First-principles data

C$_5$H$_{11}$N (P2$_1$/c) | HSE | calculated band gap: 5.7 eV
CaBe4CN2 (P4/mmm) | HSE | calculated band gap: 2.2 eV
Cu(BF$_4$)F (C2/c) | r²SCAN | hole mass (along b): 11 m_e | hole mass (along a): 14 m_e
CdSnF6 (R-3), Sb on Sn's site | r2SCAN with HSE06 band edges | transition level above valence band (+1/0): 5.14 eV | transition level below conduction band (+1/0): 1.11 eV | transition level above valence band (0/-1): 5.29 eV | transition level below conduction band (0/-1): 0.96 eV
cesium sodium ytterbium iodide (Cs$_2$NaYbI$_6$) (Fm-3m) | r2SCAN+rVV10 | field gradient's asymmetry (I): 0.22 | quadrupole coupling size (I): 219 MHz | highest NQR line (I): 65.0 MHz
intermetallic Zr$_4$IrGa (I422) | r²SCAN | electrons per atom (filled shells, Zr 4d): 3.0 | band centre from the Fermi level (filled shells, Zr 4d): -1.52 eV | electrons per atom (filled shells, Ir 5d): 8.0 | band centre from the Fermi level (filled shells, Ir 5d): -3.28 eV | electrons per atom (filled shells, Ga 4s): 1.1 | band centre from the Fermi level (filled shells, Ga 4s): -6.93 eV
Tc6PdPt (P-6m2) | r²SCAN | reflectance (450 nm): 69 % | reflectance (550 nm): 65 % | reflectance (633 nm): 64 % | reflectance (650 nm): 64 %
HfSiTe (P4/nmm) | r2SCAN+rVV10 | bulk modulus: 54 GPa
MgZnSi$_2$SbP$_3$ (P1) | N12 | formation energy: -0.2 eV per atom
P63/mmc Pt2B(0001) on P42/nmc ZrO2(001) | r2SCAN+rVV10 with HSE06 band edges (remark: this method failed a lab check: a barrier's change between two metals on one substrate) | electron barrier: 1.44 eV | hole barrier: 4.25 eV
Ta2NbIr (Fm-3m) | rVV10 | density of states within about 0.2 eV of the Fermi level: 0.448 states/eV per atom | mean Fermi velocity: 3.405 10⁵ m/s
ordered Hf$_{0.8}$Ti$_{0.2}$N (I4/m) | r²SCAN | nearest neighbours (Hf–N): 2.22 Å | nearest neighbours (Ti–N): 2.24 Å
As$_2$CuO$_4$ (P4/ncc) | SevenNet-0 (machine-learned potential) (remark: not the ground state; without LO-TO splitting) | highest zone-center phonon frequency: 613 cm⁻¹ [experiment: As2CuO4 (tetragonal trippkeite (schafarzikite type), P42/mbc): highest zone-centre phonon = 806.4 cm⁻¹ (295 K, Raman spectroscopy)]
Pb$_4$CdS$_4$Te (I4/m) | GGA-PBEsol | mean electron effective mass: 0.22 electron masses
cerium(IV) molybdate (P-3m1) | HSE | calculated least direct gap: 3.69 eV
intermetallic TaMn$_3$Rh$_4$ (P4/mmm) | r²SCAN | volume: 15 Å³ per atom
Hg$_2$GeSiAs$_4$ (I-4) | SOGGA | bulk modulus: 67 GPa
rubidium silver bismuth bromide (RbAg$_2$BiBr$_6$) (R3) | r2SCAN+rVV10 | electron density of states mass: 0.87 m_e | effective density of conduction states at 300 K: 2e+19 per cm³ | distance to the next conduction band: 0.51 eV | hole mass: 1.2 m_e | hole density of states mass: 4.8 m_e | effective density of valence states at 300 K: 2.6e+20 per cm³
intermetallic NbRhIrZn (F-43m) | r²SCAN | plasma frequency: 3.44 eV | rms Fermi velocity: 3.25 ×10⁵ m/s | resistivity times mean free path: 15.0 ×10⁻¹⁶ Ω m² | spin polarisation of current: 46 %
zirconium nitride (Zr$_2$N) (P4$_2$/mnm) | r²SCAN | states at the Fermi level per eV per atom of its element (Zr 4d): 0.55 | states at the Fermi level per eV per atom of its element (N 2p): 0.082
intermetallic Ti$_5$Rh$_6$Cu (Immm) | r²SCAN | unscreened plasma energy of free electrons: 3.44 eV | least unscreened plasma energy over polarisations: 2.22 eV | lowest plasmon: 11.09 eV | sunlight absorbed by an opaque piece: 44 % | daylight through a 10 nm film: 19 % | width of hyperbolic range: 0.00 eV
palladium nickel copper antimonide (PdNiCuSb) (Pmmm) | GGA-PBEsol | density of states within about 0.2 eV of the Fermi level: 0.687 states/eV per atom | mean Fermi velocity: 4.472 10⁵ m/s
intermetallic Pd$_5$InBi$_2$ (I4/mmm) | r²SCAN | states at the Fermi level per eV per atom of its element (Pd 4d): 0.24 | states at the Fermi level per eV per atom of its element (In 5s): 0.11 | states at the Fermi level per eV per atom of its element (In 5p): 0.23 | states at the Fermi level per eV per atom of its element (Bi 6s): 0.040 | states at the Fermi level per eV per atom of its element (Bi 6p): 0.37
CaBe2Ge2-type YIr$_2$Si$_2$ | r²SCAN | resistivity times mean free path along worst axis: 44.6 ×10⁻¹⁶ Ω m²